First-principles data

| Crystal | Symmetry | Functional | Formation energy per atom [eV/atom] | measured |
|---|---|---|---|---|
| Cd(SCN)2 | C2/m | r2SCAN+D4 | 0.05 | Cd(SCN)2 (phase not stated): formation enthalpy = 12.43 kcal/mol (298 K) |
| LaCo4B4 | P4_2/n | DFT (r2SCAN) | -0.36 | - |
| NaAuTe | P21/m | DFT (r2SCAN) | -0.61 | - |
| PdBF7 | P2_1 | DFT (r2SCAN) | -2.04 | - |
| Sm4MgNi2B6 | R-3m | DFT (r2SCAN) | -0.48 | - |
| Be2Al4BC3 | R-3m | DFT (r2SCAN) | -0.10 | - |
| NiZn3 | I4/mmm | DFT (r2SCAN) | -0.17 | - |
| SrAlSiN3 | Cc | DFT-PBE | -1.22 | - |
| Hf2ZnB2 | Cmmm | DFT (r2SCAN) | -0.75 | - |
| K2Rh3S6 | P-31m | DFT (r2SCAN) | -0.83 | - |
| Ca4TeS3 | Pm-3m | DFT-PBEsol | -1.97 | - |
| KSnVO4 | Cmcm | r2SCAN+rVV10 | -2.19 | - |
| MnRuAs | P-62m | DFT (r2SCAN) | -0.39 | - |
| Cs12Ag6F19 | P1 | DFT (r2SCAN) | -2.29 | - |
| KLiF2 | Cmce | r2SCAN+rVV10 | -3.05 | - |
| CdZnSeTe | R3m | DFT-PBEsol | -0.43 | - |
| K2BaTe2 | P-3m1 | DFT (r2SCAN) | -1.54 | - |
| cubic AlP | - | PET-OMat-S (machine-learned potential) | -0.63 | formation enthalpy = -166.6 kJ/mol, or -0.8633 eV/atom (sphalerite) |
| Fe11O16 | C2 | r2SCAN+U | -1.63 | - |
| CuAuO2 | Imma | DFT (r2SCAN) | -0.38 | - |
| AgZnP | F-43m | DFT-PBEsol | 0.03 | - |
| Li2CN2 | I4/mmm | DFT-PBEsol | -0.72 | - |
| NaSbS2 | P2/c | DFT (r2SCAN) | -0.75 | - |
| KO2 | Immm | hybrid DFT (HSE06) | -0.83 | KO2 (I4/mmm): formation enthalpy = -284.9 kJ/mol, or -0.9843 eV/atom (298.15 K, National Bureau of Standards evaluation of measured thermochemical data) |